Simulation summary

Formula & Symmetry & Case & Functional & Remark & Result & experimental value \\
\hline
Ti$_2$VGa & F$\bar{4}$3m, no. 216 & (110) surface & r2SCAN & - & work function 4.1 eV & - \\
TiNbCAs & P-6m2 & - & r2SCAN & - & nearest neighbours (Ti–C) 2.18 Å; nearest neighbours (Nb–C) 2.24 Å; nearest neighbours (Ti–As) 2.60 Å; nearest neighbours (Nb–As) 2.65 Å & - \\
AlInAs$_2$(001) [P$\bar{4}$m2] [zincblende (100)]/ZnSnAs$_2$(100) [I$\bar{4}$2d], fit 3 & - & - & r²SCAN+rVV10 with dielectric-dependent hybrid r²SCAN band edges & not checked against measurements & valence offset (film less substrate) -0.46 eV; conduction offset (film less substrate) 0.51 eV & - \\
Ba$_2$Cd(BO$_3$)$_2$ & C2/m, no. 12 & at 300 kelvin & r2SCAN & - & frequency below which heat is carried (50%) 47 cm-1; frequency below which heat is carried (90%) 189 cm-1 & - \\
SrSbBiO$_6$ & P312, no. 149 & +3% [11$\bar{2}$0] uniaxial strain & PBEsol & - & calculated smallest direct gap 1.857 eV & - \\
Ca4AgInN2 & Amm2 & - & r2SCAN & - & mean Bader charge (Ca) 1.38 e; mean Bader charge (Ag) -0.83 e; mean Bader charge (In) -0.66 e; mean Bader charge (N) -2.01 e & - \\
RbTlMo2O8 & P-3m1 & - & r2SCAN & - & field gradient Vzz (Rb) -4.81 ×10²¹ V/m²; field gradient's asymmetry (Rb) 0.00; quadrupole coupling size (Rb) 15.5 MHz; highest NQR line (Rb) 7.77 MHz; field gradient Vzz (Tl) -6.41 ×10²¹ V/m²; field gradient's asymmetry (Tl) 0.00 & - \\
palladium diselenide & C2/c, no. 15 & at 600 kelvin & r2SCAN & - & frequency below which heat is carried (50%) 52 cm-1; frequency below which heat is carried (90%) 108 cm-1 & - \\
V$_3$Te$_4$Se$_2$ & C2/m, no. 12 & - & r²SCAN+rVV10 & - & resistivity times mean free path along worst axis 111 ×10⁻¹⁶ Ω m²; spin polarisation of current -26 % & - \\
Mg$_6$NiTe$_2$ & P$\bar{6}$2m, no. 189 & - & r²SCAN+rVV10 & - & net moment 0.0 μB/atom & - \\
Na$_4$MnNp$_3$N$_8$ & P$\bar{1}$, no. 2 & - & r2SCAN & - & magnetisation 0.32 T & - \\
CeNiCl$_6$ & P$\bar{3}$1m, no. 162 & - & r²SCAN+U+rVV10 & - & quadrupole coupling size (Cl) 15.0 MHz; highest NQR line (Cl) 8.57 MHz & - \\
Sc$_5$Rh$_4$Cu & P4/mmm, no. 123 & - & r2SCAN & - & unscreened plasma energy of free electrons 4.49 eV; least unscreened plasma energy over polarisations 4.37 eV; lowest plasmon 11.47 eV; plasmonic quality −ε1/ε2 at 633 nm 0.72; sunlight absorbed by an opaque piece 40 %; daylight through a 10 nm film 48 % & - \\
KSbTe$_2$S$_6$ & R3, no. 146 & - & r²SCAN+rVV10 & - & calculated least direct gap 1.32 eV; calculated band gap with spin-orbit coupling 1.10 eV & - \\
CsK$_2$Ho(PO$_4$)$_2$ & P$\bar{3}$m1, no. 164 & holmium-site terbium (TbHo), under the most favorable growth conditions for the defect & r²SCAN with HSE06 band edges & - & formation energy with Fermi level at valence band top (charge 0) -0.07 eV & - \\
LaTaO4 & Cmc21 & +1.5% biaxial strain in the (100) plane & PBEsol & - & volume 14 Å³/atom & unstrained LaTaO4 (Cmc21): volume = 13.70 Å³/atom (diffraction) \\